Calculated properties

r²SCAN with hybrid band edges run on amorphous Be0.7Hf0.3O1.3 on 4H-SiC (remark: a learned potential made the glass; this method failed a lab check: barrier for electrons) finished: conduction band offset (barrier for electrons) = 1.304 eV
GGA-PBEsol run on AlGaN2 [R3m, no. 160], under biaxial strain of +1.6% in the (0001) plane finished: lowest optical phonon frequency at Γ (imaginary shown as negative) = 114.2 cm^-1, orientationally averaged electronic relative permittivity ε_r,∞ = 5.325, n_∞ (orientational average) = 2.308, birefringence Δn (n_e − n_o) = -0.034 [expt.: Al0.5Ga0.5N (alloy, P63mc): electronic permittivity 4.4 (film, in the basal plane, infrared ellipsometry)]